Computed values

AlPSe4 (I-4) by r²SCAN → net magnetization 0.00 Bohr magnetons per atom
SrMgAmRuO6 (Pc) by r²SCAN → net magnetization 0.30 Bohr magnetons per atom
LiMn3(HPO4)2(PO4) (C2/c) by r2SCAN+U → net magnetization 0.00 Bohr magnetons per atom
KSiH3S (C2/m) by HSE06 → net magnetization 0.00 Bohr magnetons per atom
PtSr3NaO6 (R-3c) by r²SCAN → net magnetization 0.09 Bohr magnetons per atom
FeCo16Ge7O32 (P-43m) by r²SCAN → net magnetization 0.79 Bohr magnetons per atom
TcCa3O6 (R-3) by r²SCAN → net magnetization 0.10 Bohr magnetons per atom
Al2Ga2Eu (I4/mmm) by r²SCAN → net magnetization 1.41 Bohr magnetons per atom [measured: saturation moment per atom = 1.4 μB (tetragonal ordered BaAl4-type, Al on 4d and Ga on 4e, single crystal, 1.8 K, magnetisation isotherms up to 7 T)]
IrRuFe2 (Fm-3m) by r²SCAN → net magnetization 0.00 Bohr magnetons per atom
Bi5In2Ni3 (P21/m) by r2SCAN+rVV10 → net magnetization 0.00 Bohr magnetons per atom
Rh3Fe2Ge (P-3m1) by MS2 → net magnetization 1.32 Bohr magnetons per atom
beta-nickel diarsenate (C2/m) by r2SCAN+U → net magnetization 0.00 Bohr magnetons per atom
RuSrBa2O6 (I4/m), biaxially strained by -1.5% in the (001) plane by HSE06 (remark: not the ground state) → net magnetization 0.20 Bohr magnetons per atom
Al4Pd2Mn (R-3m), moments aligned ferromagnetically by r²SCAN → net magnetization 0.45 Bohr magnetons per atom
AlGa5V4 (P4/m) by r²SCAN → net magnetization 0.00 Bohr magnetons per atom
K2Ce2CrSe6 (C2/m) by r2SCAN+rVV10 → net magnetization 0.36 Bohr magnetons per atom